Computed values

Q: What does DFT-r2SCAN give for monoclinic ordered FeSe0.5S1.5 (Pm)?
A: The incompressibility is 146 GPa.

Q: What does DFT-r2SCAN give for rhombohedral Ag4Bi3InS8 (R-3m)?
A: The incompressibility is 68 GPa.

Q: What does DFT-r2SCAN give for rhombohedral Ca3N2 (R-3c)?
A: The incompressibility is 77 GPa.

Task: estimate the DFT-r2SCAN result for hexagonal GaScZr (P6_3/mmc).
Answer: incompressibility 91 GPa

Task: estimate the r2SCAN+rVV10 result for C3H6NNaO4 (P21/c).
Answer: incompressibility 26 GPa

Q: What does DFT-r2SCAN give for monoclinic GaTi4Zn5 (C2/m)?
A: The incompressibility is 112 GPa.

Task: estimate the DFT-r2SCAN result for tetragonal LaMg5Y2 (I4/mmm).
Answer: incompressibility 40 GPa

Task: estimate the r2SCAN+rVV10 result for cubic NpTe (Fm-3m).
Answer: incompressibility 63 GPa
As measured, it has a bulk modulus of 62 GPa.

Q: What does DFT-r2SCAN give for orthorhombic CaCu5Ge2 (Immm)?
A: The incompressibility is 100 GPa.

Q: What does PET-OMat-S (machine-learned potential) give for hexagonal HfSe (P6_3/mmc)?
A: The incompressibility is 132 GPa.

Task: estimate the DFT-r2SCAN result for V2RuRh (Amm2).
Answer: incompressibility 245 GPa

Task: estimate the DFT-r2SCAN result for monoclinic Ag2AlAuF6 (C2/m).
Answer: incompressibility 59 GPa

Q: What does MACE-MPA-0 (machine-learned potential) give for orthorhombic TaV6Zr (Amm2) (on the lattice of ZrTaNb6) (remark: doubtful: a control may not isolate what it is meant to, or may not be quite as described)?
A: The incompressibility is 61 GPa.

Q: What does RPBE give for cubic perovskite O3SrTi?
A: The incompressibility is 157 GPa.
As measured, it has a bulk modulus of 177 GPa (cubic perovskite, resonant ultrasound spectroscopy).

Q: What does DFT-r2SCAN give for hexagonal Ga4LaPd6 (P-6m2)?
A: The incompressibility is 139 GPa.

Q: What does r2SCAN+rVV10 give for monoclinic ordered CdSe1.5S0.5 (Pm)?
A: The incompressibility is 61 GPa.